First-principles data

PbAl2Te4 in P4/nbm, (100) surface by r2SCAN+rVV10 → specific surface energy 0.25 J/m2
Li2PbGeSe4 in I-42m by HSE06 → mean atomic volume 23.8 Å³/atom
Rh$_3$Al in Pm$\bar{3}$m by LDA (VWN) → DOS near E$_F$ (about ±0.2 eV) 0.960 states/eV per atom, average Fermi velocity 3.268 10⁵ m/s
Ta3Cr5 in Cmmm, -1.5% uniaxial strain along [010] by OFR2 → DOS near E$_F$ (about ±0.2 eV) 0.697 states/eV per atom, total energy per atom referenced to zero strain 1.797 meV/atom, uniaxial stress (tension positive) -2.759 GPa
indium(III) phosphate in I4$_1$/amd by r2SCAN+rVV10 → formation energy from the elements -2.28 eV per atom
Cs2Cu2SnO4 in C2/c by r2SCAN → B$_0$ 21 GPa
Cu$_3$POSe$_3$ in Cm by r2SCAN → electron DOS mass m$_{de}$ 0.27 m₀, 300 K effective density of conduction-band states N$_C$ 3.6e+18 cm^-3, CB1–CB2 separation 0.98 eV, effective mass of holes 0.66 m₀, hole DOS effective mass 0.72 m₀, effective density of states in the valence band at 300 K 1.5e+19 cm^-3
BaTa$_2$Se$_2$S$_4$ in Cm, at 1 GPa by HSE06 → calculated band gap 1.71 eV
double perovskite barium yttrium tantalate in Fm$\bar{3}$m by r2SCAN0 → calculated band gap 6.15 eV [measured: band gap = 4.6 eV (powder, diffuse reflectance)]
In$_4$GaP$_4$Bi in R3m, -1% biaxial strain in the (0001) plane by SCAN+rVV10 → calculated band gap 0.00 eV
Co$_2$Fe$_3$Sn(PO$_4$)$_6$ in P1 by r2SCAN+U → formation energy from the elements -2.12 eV per atom
Sn$_3$Sb$_2$Se$_6$ in P$\bar{3}$ by r2SCAN+rVV10 → mean atomic volume 29.2 Å³/atom
Sr-celsian (strontium aluminosilicate) in C2/c, O 1s level by HSE06 → core-electron binding energy (CEBE) measured from the VB top 527.43 eV
(0001)-oriented Tb$_5$Sb$_3$ surface in P6$_3$/mcm, outermost layer a half-occupied layer of Tb, subsurface Tb$_3$Sb$_3$ by r2SCAN+rVV10 → displacement of surface terbium atoms away from the middle of the slab -0.05 Å
K2Te2 in P63/mmc by HSE06 → modulus of elasticity (HSE06) 17 GPa, modulus of rigidity (G) 6.6 GPa, bulk modulus K at the HSE06 level 12 GPa, ν$_{poly}$ 0.268
RbKSnBr4 in I4mm by r2SCAN → r2SCAN-calculated gap in the absence of spin-orbit effects 1.22 eV
Sm$_3$CoSn in Pm$\bar{3}$m, on the lattice of La3CoSn by mBEEF (remark: doubtful) → total magnetic moment per atom 3.42 μB/atom
Sr2AgAs in R-3m, on the lattice of Sr2AgP by r2SCAN → mean NN distance 3.134 Å, ⟨d$_{NN}$⟩ (As site, 6-fold coordination) 3.051 Å
(101)-oriented K$_2$SCl$_4$Br$_2$ surface in I4/m, 5.7 Å film by MS1 → valence band maximum below the vacuum level 6.45 eV
Bi$_{15}$AlZr$_8$O$_{40}$ in P1 by r2SCANh → calculated band gap 3.14 eV
CsTlPdS$_2$ in Cm by HSEsol → mean atomic volume 26.6 Å³/atom
RbCuCl3 in C2/c by r2SCAN → electron band mass 18.00 m₀
La$_4$NiIn$_{12}$ in Im$\bar{3}$m by r2SCAN → colour parameter L* 87, CIELAB red-green coordinate a* -1, color parameter b* 4, CIELAB chroma C* 4
Ba$_7$Br$_2$Cl$_{12}$ in P$\bar{6}$ by HSE06 → calculated band gap 5.92 eV
strontium aluminate in P2$_1$ by r2SCAN with HSE06 band edges (remark: only lower bounds) → n-type doping limit below the CBM -0.39 eV
cubic HfO$_2$(110) contacted by NiGe(101) by r2SCAN+rVV10 with HSE06 band edges (remark: this method failed a lab check: a barrier's change between two metals on one substrate) → Schottky barrier to the conduction band 2.11 eV, Schottky barrier to the valence band 3.32 eV
La$_3$AlVS$_7$ in P6$_3$ by r2SCAN → mean atomic spin moment of vanadium including its induced spin density 2.84 μB
Ti4Cr in I4/m by CHGNet 0.3.0 (machine-learned potential) (remark: without LO-TO splitting) → top zone-centre optical mode 202 cm-1
Co2B2O5 in P-1, (10-2) surface, ending in O over O and Co2B2O, from the bulk band edges by r2SCAN+U → surface electron affinity χ 2.70 eV
CaPdAu$_6$ in I4/mmm by PBEsol → lowest ω$_{opt}$(Γ) (< 0 if imaginary) 51.70 cm-1
lithium calcium germanate in I$\bar{4}$2m, at 300 K by r2SCAN → median heat-carrier MFP 20 nm, κ-weighted median phonon speed 3.6 km/s, median phonon lifetime (heat-carrying modes) 5.1 ps
V$_2$Ni$_9$Si in P4/mmm by r2SCAN → worst-axis ρ$_{0λ}$ 26.6 ×10⁻¹⁶ Ω m²